DFT results

Q: What does MACE-MPA-0 (machine-learned potential) give for Mg2ZrSiO6 (R3)?
A: The bulk modulus B is 181 GPa.

Q: What does r²SCAN+U give for AgNiF5 (C2/c)?
A: The bulk modulus B is 43 GPa.

Q: What does BEEF-vdW give for A15 Nb3Sn (Pm-3n)?
A: The bulk modulus B is 163 GPa.
Experiment gives it a bulk modulus of 154 GPa (300 K).

Task: estimate the r²SCAN result for Sr6Ga5N (R-3c).
Answer: bulk modulus B 38 GPa

Task: estimate the r²SCAN result for SrTa2Nb2O6 (P4/mmm).
Answer: bulk modulus B 218 GPa

Q: What does r²SCAN give for ZrNi2B2 (I4/mmm)?
A: The bulk modulus B is 245 GPa.

Q: What does r²SCAN give for Mg2Cu2Be15 (R-3m)?
A: The bulk modulus B is 108 GPa.

Q: What does r²SCAN give for Zr7Al4C10 (P-3m1)?
A: The bulk modulus B is 211 GPa.